Simulation summary

Cs2Be2AsP (Cm); HSE06; theoretical E_g 2.3 eV
Cd0.625Zn0.375GeP2 (I-42d), randomly mixed alloy; HSE06; theoretical E_g 1.8 eV
AlNpF6 (Fm-3m); HSE06; theoretical E_g 3.7 eV
Ga5N2As3 (R3m), at 3 GPa; BLYP; theoretical E_g 0.0 eV
MnFe2I8 (C2/m); HSE06; theoretical E_g 2.0 eV
BaY2(O2)F6 (C2/m); HSE06; theoretical E_g 5.1 eV
Ba3Sc2Cu2O5S2 (I4/mmm), -2.25% uniaxial strain along [001]; r2SCAN50; theoretical E_g 5.9 eV; vs lab value: unstrained Ba3Sc2Cu2O5S2 (I4/mmm): band gap 3.27 eV (powder, diffuse reflectance)
Rb2PbCeS4 (P2/m); HSE06; theoretical E_g 1.4 eV
CaRhO3 (I4/m); r²SCAN; theoretical E_g 0.0 eV
Zr2TiAs2 (P4/mbm); r²SCAN; theoretical E_g 0.0 eV
SiTe (R3m); HSE06+D3; theoretical E_g 0.0 eV; vs lab value: SiTe (amorphous): optical gap 1.24 eV (mobility edge to mobility edge transition, pump-probe reflectivity)
Ti3MoIr4 (R-3m), on the lattice of Ti3MoCo4; r²SCAN; theoretical E_g 0.0 eV
CIN (R3m), at 1 GPa; HSE06+D3; theoretical E_g 5.6 eV
HfSi (C2/c); OFR2; theoretical E_g 0.0 eV
(H3O)2MgZr2(SO4)6·2H2O (P1); HSE06; theoretical E_g 4.3 eV
Pb4SnS5 (010) (C2/m), 8.3 Å film; N12-SX; theoretical E_g 1.8 eV; vs lab value: bulk Pb0.8Sn0.2S (alloy, Pnma): band gap 1.22 eV (295 K, diffuse reflectance)
BaBi2Nb2O9 (Cmc21); HSE06; theoretical E_g 3.6 eV; vs lab value: BaBi2Nb2O9 (I4/mmm): band gap 3.3 eV (powder, UV-visible absorption edge)
RbLiHfO3 (Cmcm); HSE06; theoretical E_g 5.8 eV
TlGaSeTe (P-6m2); r2SCAN0; theoretical E_g 0.9 eV
Rb2EuF6 (P-3m1); r²SCAN; theoretical E_g 0.5 eV
VSnSe4 (C2/m), nanosheet, 1 layer; HSE06+D3(BJ); theoretical E_g 0.0 eV
AgAuGa2S4 (I-4), 1 + 1 superlattice; PBE0; theoretical E_g 2.1 eV
RbUO3 (Pm-3m); HSE06; theoretical E_g 3.7 eV
Zn5Cu4 (I4/mmm), on the lattice of Au5Cu4; r²SCAN; theoretical E_g 0.0 eV
B2 PtAl (Pm-3m); vdW-DF-cx; theoretical E_g 0.0 eV; vs lab value: PtAl (cubic chiral B20 (FeSi type), P213): band gap 0 eV (metallic, no gap)
Co9FeO20 (P-1); r2SCAN+U+rVV10; theoretical E_g 0.7 eV
CsIrF6 (R-3m), +1.5% uniaxial strain along [0001]; r²SCAN (remark: doubtful); theoretical E_g 0.0 eV
YAuO2 (R-3m); evGW0; theoretical E_g 4.4 eV
ScHfTaO6 (P42nm), +4.5% uniaxial strain along [100], other dimensions held; BEEF-vdW; theoretical E_g 3.4 eV
Ba2ZrSe2S2 (I4/mmm); r2SCAN+rVV10; theoretical E_g 0.7 eV
orthorhombic perovskite SrRhO3; HSE06; theoretical E_g 0.4 eV
Ba2Cu2NpSe5 (C2/m); HSE06; theoretical E_g 1.3 eV